DFT results

r2SCAN run on Ag2InBSe4 (I-4, no. 82), (110) surface, outermost layer AgBSe2, subsurface Se, from the bulk band edges finished: surface ionization energy = 5.71 eV
r2SCAN+rVV10 run on SrPd2Bi2 (P4/nmm, no. 129) finished: nearest neighbours (Pd–Bi) = 2.68 Å, nearest neighbours (Sr–Pd) = 3.52 Å
r2SCAN+rVV10 run on Tl3AgU2S6 (C2/m, no. 12) finished: states at the Fermi level = 0.15 per eV per atom
r2SCAN run on BaSrIn (I4mm) finished: volume = 44.4 Å³/atom
r2SCAN run on ThAu2Si2 (I4/mmm, no. 139) finished: mean interband ε2 from 800 to 2500 nm = 26
r2SCAN+U run on MnVAsO6 (P-31c, no. 163) finished: field gradient Vzz (O) = 7.05 ×10²¹ V/m², field gradient's asymmetry (O) = 0.84, quadrupole coupling size (O) = 4.36 MHz, highest NQR line (O) = 1.18 MHz
PBEsol run on Ba2AgCu (P4/mmm, no. 123) finished: bulk modulus = 28 GPa
r2SCAN run on Sc3Pd12Al (P4/mmm, no. 123) finished: reflectance (450 nm) = 69 %, reflectance (550 nm) = 59 %, reflectance (633 nm) = 53 %, reflectance (650 nm) = 52 %
SevenNet-l3i5 (machine-learned potential) run on LiGaCl4 (I-4, no. 82), at 1 gigapascals finished: volume = 25.9 Å³/atom
r2SCAN+U run on Cs3NpBr6 (P21/c, no. 14) finished: formation energy = -2.04 eV/atom
HSE06 run on monoclinic HfO2 (P21/c, no. 14), Mg–N defect pair (MgHf–NO) (remark: shallow levels aren't counted) finished: lowest stable charge = -3 e
r2SCAN+rVV10 run on 1T-TiS2, (0001) surface, outermost layer S, subsurface Ti finished: outer atoms move out from slab middle (S) = 0.01 Å
r2SCAN run on Hf2MnFe (P4/mmm) finished: electrons per atom (filled shells, Hf 5d) = 3.2, band centre from the Fermi level (filled shells, Hf 5d) = -2.13 eV, electrons per atom (filled shells, Mn 3d) = 5.7, band centre from the Fermi level (filled shells, Mn 3d) = -2.53 eV, electrons per atom (filled shells, Fe 3d) = 6.8, band centre from the Fermi level (filled shells, Fe 3d) = -1.88 eV
HSE06 run on hexagonal Pr(OH)3, n-type carriers finished: highest power factor over relaxation time (300 K) = 3.1 ×10¹⁰ W/(m K² s), highest power factor over relaxation time (600 K) = 8.3 ×10¹⁰ W/(m K² s), highest power factor over relaxation time (900 K) = 14 ×10¹⁰ W/(m K² s)
r2SCAN run on Sc2Ni3 (Immm) finished: field gradient Vzz (Sc) = -2.40 ×10²¹ V/m², field gradient's asymmetry (Sc) = 0.36, quadrupole coupling size (Sc) = 12.8 MHz, highest NQR line (Sc) = 2.70 MHz
r2SCAN with HSE06 band edges run on Cu2GeS3 (Imm2, no. 44), Ge on the Cu site (GeCu), growth conditions most conducive to defect formation (remark: further charges may be stable) finished: formation energy with Fermi level in mid gap = 1.60 eV
r2SCAN run on Au5Zn2In (Cmmm, no. 65) finished: mean Bader basin volume (Au) = 19.8 Å³, mean Bader basin volume (Zn) = 11.5 Å³, mean Bader basin volume (In) = 16.0 Å³
r2SCAN run on W9C (P1, no. 1) finished: energy above competing phases = 70 meV/atom, cohesive energy = 7.90 eV/atom, states at Fermi level = 0.34 per eV per atom
PET-OMat-S (machine-learned potential) run on AgZn2I5 (P1, no. 1) finished: volume = 43.8 Å³/atom
r2SCAN run on BaRh4As12 (Im-3, no. 204) finished: bulk modulus = 118 GPa
r2SCAN run on SrMgZn3 (P42/mmc, no. 131) finished: states at the Fermi level per eV per atom of its element (Sr 4d) = 0.95, states at the Fermi level per eV per atom of its element (Zn 3d) = 0.006
r2SCAN run on LaIr3Al5 (Pnma, no. 62) finished: nearest neighbours (Ir–Al) = 2.43 Å, nearest neighbours (La–Al) = 3.16 Å
r2SCAN+U run on Cu2Mn(PO4)2 (P1) finished: formation energy = -1.99 eV/atom
HSE06 run on Na2Cu2(P2O7)F2 (C2/c, no. 15) finished: computed band gap = 4.47 eV
HSE06 run on Li2BaBe4O6 (P4/ncc, no. 130) finished: computed band gap = 6.90 eV; vs lab value: band gap 3.8 eV (undoped)
r2SCAN+rVV10 with HSE06 band edges run on TeSe (P1, no. 1), missing Te atom (VTe), 1a site (0, 0, 0), most favorable growth conditions for the defect (remark: further charges may be stable) finished: formation energy with Fermi level at valence band top (charge +2) = 1.11 eV, formation energy with Fermi level at valence band top (charge +1) = 1.42 eV, formation energy with Fermi level at valence band top (charge 0) = 1.31 eV, formation energy with Fermi level at valence band top (charge -1) = 1.64 eV, formation energy with Fermi level at valence band top (charge -2) = 1.78 eV
r2SCAN run on LaPd2Ge2 (I4/mmm, no. 139) finished: plasma energy = 5.2 eV, root mean square Fermi speed = 0.62 ×10⁶ m/s, coupling weighted logarithmic mean phonon energy = 9.0 meV, coupling weighted root mean square phonon energy = 12 meV, lambda times mean square phonon energy = 110 meV², phonon energy below which half of lambda lies = 8.5 meV
r2SCAN run on Sn2PSe (R-3m) finished: nearest neighbours (Sn–P) = 2.80 Å, nearest neighbours (Sn–Se) = 2.97 Å
HSE06 run on Ce2Si2O7 (P21/c, no. 14) finished: electronic permittivity = 3.13, refractive index = 1.77, birefringence = 0.010, reflectance below the gap = 0.077, electronic polarisability = 15.4 Å³ per formula unit; vs lab value: Ce2Si2O7 (phase not stated): refractive index 1.77 (at 589 nm)
r2SCAN run on Ge-III finished: bulk modulus = 63 GPa; vs lab value: bulk modulus 76 GPa (Ge-III, st12, pressure derivative fixed at 5, compression)
r2SCAN+rVV10 run on Zn27.8Ga10.5In7.3O54.4 glass (remark: a learned potential made the glass) finished: density = 5.838 g/cm³, Young's modulus = 99.103 GPa, mean coordination of the cations = 4.533, mean bond length = 2.002 Å, formation energy = -1.705 eV/atom
PBE0 run on L12 FePd3 (Pm-3m) finished: lattice constant a = 3.870 Å; vs lab value: a = 3.854 Å (ordered AuCu3 type, 296 K, X-ray powder diffraction)